First-principles data

- MnCo6Si (Amm2): r²SCAN mass per unit volume 8.14 g/cm3, decomposition energy ΔEd (compound minus competing phases) 76 meV atom⁻¹, atomisation energy per atom 4.70 eV atom⁻¹, electronic DOS g(EF) 0.61 per eV per atom
- a-As₅Ge₉Sb₅Se₈₁: r²SCAN+rVV10 (remark: a learned potential made the glass) dens. 4.36 g/cm3
- ScCo2 (Fd-3m): r²SCAN (remark: elastically unstable) mass per unit volume 6.60 g/cm3
- Hf2PbC (P63/mmc): r²SCAN+rVV10 mass per unit volume 13.48 g/cm3, decomposition energy ΔEd (compound minus competing phases) -39 meV atom⁻¹, atomisation energy per atom 6.80 eV atom⁻¹, electronic DOS g(EF) 0.37 per eV per atom
- ZnSbAs (P41212): r²SCAN mass per unit volume 5.34 g/cm3, decomposition energy ΔEd (compound minus competing phases) 0 meV atom⁻¹, atomisation energy per atom 2.46 eV atom⁻¹
- BaBeTe2 (I-42d): r²SCAN+rVV10 mass per unit volume 5.41 g/cm3, decomposition energy ΔEd (compound minus competing phases) 128 meV atom⁻¹, atomisation energy per atom 3.94 eV atom⁻¹
- Sr₂MnGaO₅ (#46): r²SCAN mass per unit volume 5.27 g/cm3, decomposition energy ΔEd (compound minus competing phases) 1 meV atom⁻¹, atomisation energy per atom 5.27 eV atom⁻¹
- Ca₂SnGe₅Se₈ (#65): r²SCAN+rVV10 mass per unit volume 5.25 g/cm3, atomisation energy per atom 3.83 eV atom⁻¹, electronic DOS g(EF) 0.012 per eV per atom
- Sc₂Mg₃Ru (#123): r²SCAN mass per unit volume 3.49 g/cm3, decomposition energy ΔEd (compound minus competing phases) -1 meV atom⁻¹, atomisation energy per atom 3.54 eV atom⁻¹, electronic DOS g(EF) 0.41 per eV per atom
- a-Ge₃₃S₃₁Se₇Te₂₉: r²SCAN+rVV10 (remark: a learned potential made the glass) dens. 4.15 g/cm3
- Cu₉CoO₅ (#13): r²SCAN+rVV10 mass per unit volume 6.23 g/cm3, decomposition energy ΔEd (compound minus competing phases) 167 meV atom⁻¹, atomisation energy per atom 4.22 eV atom⁻¹
- a-Ge₂₆Te₇₄: r²SCAN+rVV10 (remark: a learned potential made the glass) mass density ρm 5.412 g/cm3, Young's modulus (Y) 19.979 GPa, average atomic coordination 2.607, average bond length 2.701 Å, E_form 0.072 eV atom⁻¹
- PdTi₂Te₄ (#12): r²SCAN mass per unit volume 6.90 g/cm3, atomisation energy per atom 3.94 eV atom⁻¹, electronic DOS g(EF) 0.438 per eV per atom
- C₁₀H₄F₂O₂Te (#62): HSE06+D3 mass per unit volume 2.247 g/cm3, mean NN distance 1.274 Å, unit-cell edge length b 11.27 Å, Te-site bond length averaged over the 2 nearest neighbours 2.041 Å
- Zr₅NbC₂As₂ (#38): r²SCAN mass per unit volume 7.122 g/cm3, mean NN distance 2.359 Å, unit-cell edge length a 8.561 Å, unit-cell edge length b 3.487 Å, cell parameter along the c axis 11.29 Å, Zr-site bond length averaged over the 2 nearest neighbours 2.326 Å
- SnPtS₃Te (#8): r²SCAN+D3(BJ) mass per unit volume 6.510 g/cm3, mean NN distance 2.550 Å, average distance d_avg from Te to the 3 nearest atoms 2.604 Å
- CaGa₂O₄ (#227): r²SCAN mass per unit volume 4.93 g/cm3, atomisation energy per atom 5.10 eV atom⁻¹
- Na₂Mg₃Pb₂ (#72): r²SCAN mass per unit volume 4.92 g/cm3, decomposition energy ΔEd (compound minus competing phases) -9 meV atom⁻¹, atomisation energy per atom 2.08 eV atom⁻¹, electronic DOS g(EF) 0.01 per eV per atom
- NaFeO₃ (#167): r²SCAN mass per unit volume 4.19 g/cm3, decomposition energy ΔEd (compound minus competing phases) 159 meV atom⁻¹, atomisation energy per atom 4.19 eV atom⁻¹, electronic DOS g(EF) 0.30 per eV per atom
- amorphous 53.8Al2O3–36.9MgO–9.2HfO2 (mol%): r²SCAN+rVV10 (remark: a learned potential made the glass) dens. 3.63 g/cm3
- Na₂BeSe₂ (#72): r²SCAN+rVV10 mass per unit volume 3.42 g/cm3, decomposition energy ΔEd (compound minus competing phases) -23 meV atom⁻¹, atomisation energy per atom 3.47 eV atom⁻¹
- FeVO₄ (#82): r²SCAN+U mass per unit volume 2.17 g/cm3; vs expt.: FeVO4 (P-1): density 3.68 g/cm³
- La₂NiGeO₆ (#148): r²SCAN+U mass per unit volume 7.13 g/cm3, decomposition energy ΔEd (compound minus competing phases) -2 meV atom⁻¹
- ZnAlPO (#29): r²SCAN+rVV10 mass per unit volume 3.61 g/cm3, decomposition energy ΔEd (compound minus competing phases) 127 meV atom⁻¹, atomisation energy per atom 4.46 eV atom⁻¹
- h-ScRuSi: r²SCAN mass per unit volume 6.28 g/cm3, decomposition energy ΔEd (compound minus competing phases) -89 meV atom⁻¹, atomisation energy per atom 5.97 eV atom⁻¹, electronic DOS g(EF) 0.21 per eV per atom
- Ca₂Pd₃O₈ (#166): r²SCAN mass per unit volume 5.24 g/cm3, decomposition energy ΔEd (compound minus competing phases) -9 meV atom⁻¹, atomisation energy per atom 4.45 eV atom⁻¹
- a-Hf₀.₅Si₀.₂₄Ba₀.₁₅Ti₀.₁₁O₁.₈₅: r²SCAN+rVV10 (remark: a learned potential made the glass) dens. 6.32 g/cm3
- CsLiCdO2 (P3m1): r²SCAN mass per unit volume 5.572 g/cm3, mean NN distance 2.336 Å, unit-cell edge length a 3.649 Å, cell parameter along the c axis 7.347 Å, Cs-site bond length averaged over the 9 nearest neighbours 3.132 Å
- NbWFe₄ (#186): r²SCAN mass per unit volume 10.36 g/cm3, decomposition energy ΔEd (compound minus competing phases) 82 meV atom⁻¹, atomisation energy per atom 5.45 eV atom⁻¹, electronic DOS g(EF) 0.61 per eV per atom
- Ca₃Ga₉Ge₂ (#71): r²SCAN mass per unit volume 5.30 g/cm3
- Ni₅₄Ti₂₇Zr₁₉ metallic glass: r²SCAN (remark: a learned potential made the glass) dens. 7.15 g/cm3
- β-Ga₂Se₃ (#9): r²SCAN mass per unit volume 4.935 g/cm3, mean NN distance 2.382 Å, unit-cell edge length a 11.78 Å, unit-cell edge length b 6.762 Å, cell parameter along the c axis 7.398 Å, β angle of the conventional unit cell 120.7 degrees; vs expt.: a = 6.66 Å (diffraction structure determination, on the paper's own axes)